Calculated properties

Fr$_{2}$HgPdCl$_{6}$ (I4/mmm) by r2SCAN -> r2SCAN E$_{g}$ w/o SOC 1.23 eV
RaSr$_{2}$O$_{3}$ (P$\bar{3}$m1) by HSE06 -> calculated minimum vertical gap between the valence and conduction bands 4.00 eV, calculated E$_{g}$ (with SOC) 3.88 eV, calculated minimum direct band gap with spin-orbit coupling 3.88 eV
Zn$_{3}$GaB$_{6}$PO$_{12}$ (R3m) by r2SCAN -> modulus of rigidity (G) 98.5 GPa, E 253 GPa, negative ratio of transverse to axial strain 0.29, crystal density 4.15 g cm⁻³, bulk modulus of elasticity 198 GPa, A^U 0.04
Sr$_{2}$Zn$_{4}$GaSi$_{3}$ (P$\bar{4}$m2) by r2SCAN -> modulus of rigidity (G) 36.0 GPa, E 92.2 GPa, negative ratio of transverse to axial strain 0.28, crystal density 5.10 g cm⁻³, bulk modulus of elasticity 69.7 GPa
Sr(VO)$_{2}$(AsO$_{4}$)$_{2}$ (P2$_{1}$2$_{1}$2$_{1}$), (011) slab, top layer OAs (out of OAs$_{2}$), then 2 O (out of O$_{5}$As) and OAs, from the bulk band edges by r2SCAN+U -> conduction band minimum below the vacuum level 5.32 eV
SrScBi (I4/mmm) by r2SCAN+rVV10 -> R at λ = 450 nm 42 %, R at λ = 550 nm 38 %, R at λ = 633 nm 31 %, R at λ = 650 nm 30 %
Ag$_{2}$Be$_{7}$Te$_{8}$ (P$\bar{4}$m2) by HSE06 -> calculated minimum vertical gap between the valence and conduction bands 1.85 eV
Ge2O3 (R-3) by r2SCAN+rVV10 -> formation enthalpy -1.61 eV atom⁻¹
Cs3TlI4 (R-3m), (11-23) surface by r2SCAN+rVV10 -> E$_{surf}$ 0.21 J/m²
LaPt$_{2}$Zn$_{3}$ (C2/m) by r2SCAN -> mean atomic volume 18.9 Å³ per atom
FeIr$_{4}$ (I4/m) by PBEsol (remark: not the ground state) -> polycrystalline shear wave velocity 3.100 km/s, Θ$_{D}$ (elastic) 430.1 K
BaPtZnIn (R3m) by PBEsol -> bulk modulus K 56 GPa
NaInO2 (R-3m), on the r2SCAN structure by PBE0 -> calculated minimum vertical gap between the valence and conduction bands 4.38 eV [observed: band gap = 3.9 eV (rhombohedral delafossite, powder, diffuse reflectance spectroscopy)]
MgPd$_{7}$Au$_{4}$ (P$\bar{1}$) by r2SCAN -> mean Bader charge on magnesium atoms 1.62 e, mean Bader charge on palladium atoms -0.13 e, mean Bader charge on gold atoms -0.17 e
α-LiAlSi$_{2}$O$_{6}$, hydrogen at an interstitial site (H$_{\mathrm{i}}$) by r2SCAN with HSE06 band edges -> E(+/-) - E$_{VBM}$ 4.89 eV, E$_{CBM}$ - E(+/-) 2.65 eV
ScPt2Ag (I4/mmm) by PBEsol (remark: without LO-TO splitting) -> highest phonon wavenumber at q = 0 (without LO–TO splitting) 236 cm^-1
SiBO$_{x}$ glass (Si:B = 84:16) by r2SCAN+rVV10 (remark: a learned potential made the glass) -> mass per unit volume 2.142 g cm⁻³, E 55.685 GPa, mean cationic coordination number ⟨CN⟩ 3.826, avg. bond length 1.587 Å, per-atom formation energy -2.908 eV atom⁻¹
Zr$_{2}$ON$_{2}$ (P1), oxygen-site fluorine (FO), site at 0.02 0.75 0.03, multiplicity 1, Wyckoff letter a by HSE06 -> E(+/0) - E$_{VBM}$ 2.64 eV, E$_{CBM}$ - E(+/0) 0.01 eV
Ba$_{6}$Co$_{25}$S$_{27}$ (P$\bar{1}$) by r2SCAN -> bulk modulus K 50 GPa
CoPdPt$_{2}$O$_{6}$ (Cmmm) by r2SCAN+U and HSE06 -> highest infrared-active longitudinal optical mode frequency 735 cm^-1
RbUBr$_{5}$ (C2/c) by r2SCAN+U -> closest U–Br contact distance 2.72 Å, closest Rb–Br contact distance 3.46 Å
zinc-blende AlP (F$\bar{4}$3m), phosphorus self-interstitial (P$_{\mathrm{i}}$) by r2SCAN with HSE06 band edges -> N$_{unpaired}$ (q = +3) 0.00, N$_{unpaired}$ (q = +1) 0.00, N$_{unpaired}$ (q = 0) 1, N$_{unpaired}$ (q = -1) 0.00
SrCaMg$_{4}$In$_{2}$Sn$_{2}$ (Amm2) by r2SCAN -> mean atomic volume 27.3 Å³ per atom
orthorhombic YCrO$_{3}$ by r2SCAN+U -> phonon cutoff frequency 705 cm^-1, average phonon frequency ⟨ω⟩ 370 cm^-1, Debye temperature θ$_{D}$ from the average phonon frequency 711 K, largest phonon DOS gap 90 cm^-1, ZPE 68.9 meV/atom, mass-specific isochoric heat capacity at 298 K 0.499 kJ/(kg K)
CaV$_{3}$O$_{5}$ (P2$_{1}$/m) by HSE06 -> max abs(m) in V atomic spheres 2.06 μB
Cs$_{2}$CdZnCl$_{6}$ (Fm$\bar{3}$m) by r2SCAN+rVV10 -> V$_{zz}$(Cs) 0.00 ×10²¹ V/m², V$_{zz}$(Cd) 0.00 ×10²¹ V/m², V$_{zz}$(Zn) 0.00 ×10²¹ V/m², V$_{zz}$(Cl) 13.8 ×10²¹ V/m², electric field gradient asymmetry η at the chlorine nucleus 0.00, absolute value of the nuclear quadrupole coupling constant of chlorine 27.2 MHz
GaP$_{3}$O$_{9}$ (Cc) by r2SCAN -> mean atomic volume 12.0 Å³ per atom
Ti6Al2N (I4/mmm) by r2SCAN -> bulk modulus K 143 GPa
Ba$_{2}$ZnSn$_{3}$ (Pmm2) by r2SCAN -> orbital-resolved DOS at E$_{F}$ for Ba 5d (eV⁻¹ per Ba atom) 0.61, orbital-resolved DOS at E$_{F}$ for Zn 3d (eV⁻¹ per Zn atom) 0.007, orbital-resolved DOS at E$_{F}$ for Sn 5s (eV⁻¹ per Sn atom) 0.063, orbital-resolved DOS at E$_{F}$ for Sn 5p (eV⁻¹ per Sn atom) 0.27
ZrSn$_{2}$PtSe$_{8}$ (C2), freestanding sheet, 1L by r2SCAN+rVV10 -> surface ionization energy 6.12 eV
LaTiTaO$_{6}$ (C2), holes in the valence band by HSE06 + spin-orbit coupling -> Seebeck coefficient (1e+18 cm⁻³ doping, 600 K) 789 μV/K, Seebeck coefficient (1e+19 cm⁻³ doping, 600 K) 591 μV/K, Seebeck coefficient (1e+20 cm⁻³ doping, 600 K) 394 μV/K, Seebeck coefficient (1e+21 cm⁻³ doping, 600 K) 208 μV/K
Ba2SnTe5 (Pnma) by r2SCAN+rVV10 -> centroid of the occupied Te 5s PDOS (E$_{F}$ = 0) -11.52 eV, per-atom electron population of the occupied Te(5p) states 4.7, centroid of the occupied Te 5p PDOS (E$_{F}$ = 0) -2.95 eV